GaMnI (#164); r2SCAN+rVV10 (remark: the magnetic order is undecided); largest site-resolved magnetic moment 4.25 μ_B; spontaneous magnetization 0.00 T; magnitude of the spin polarization at the Fermi level 0.0 %; ferromagnetic stabilization energy relative to the lowest competing magnetic order 0.0 meV per magnetic atom
SnAlRh4Mn2 (#123); r2SCAN meta-GGA; largest site-resolved magnetic moment 4.00 μ_B; spontaneous magnetization 0.94 T; magnitude of the spin polarization at the Fermi level 34 %; ferromagnetic stabilization energy relative to the lowest competing magnetic order 91 meV per magnetic atom
CuSiAsS (#160); r2SCAN meta-GGA; formation energy per atom -0.36 eV per atom
rock-salt BaS (#225), +0.8% biaxial strain in the (001) plane; PBE+D3(BJ); computed min. direct gap 2.459 eV [experiment: unstrained BaS (NaCl type, Fm-3m): smallest direct gap = 3.94 eV (single crystal, 2 K, direct gap at X point)]
rock-salt BaSe (#225), +2% biaxial strain in the (001) plane, other dimensions held; DFT (PBEsol); energy relative to the unstrained structure 8.228 meV/atom; mean in-plane normal stress in the tension-positive convention 1.866 GPa
defect chalcopyrite Ga2ZnSe4 (#82); HSE06 hybrid DFT; computed direct band gap 2.58 eV [experiment: band gap = 2.2 eV (defect chalcopyrite, 298 K, approximate)]
AgAlSi2P4 (I-42m); r2SCAN+rVV10; volume 19.4 Å^3/atom
half-Heusler ScNiSb (F-43m); AM05; CBM effective mass 0.85 m₀
EuPd2 (Fd-3m); r2SCAN meta-GGA; ρ_calc 10.36 g cm⁻³; atomization energy per atom 4.21 eV per atom; D(E_F) 0.62 per eV per atom
ZnTe, -1% biaxial strain in the (001) plane; Stillinger-Weber (force field); volume 28.1 Å^3/atom [experiment: unstrained ZnTe (F-43m): volume = 28.22 Å³/atom (diffraction)]
Sn3Ag (#187); optB88-vdW; volume 26.1 Å^3/atom
Li2TiGe2B2O10 (C2); r2SCAN meta-GGA; ρ_calc 3.38 g cm⁻³; energy relative to the most stable decomposition products 65 meV/atom; atomization energy per atom 5.70 eV per atom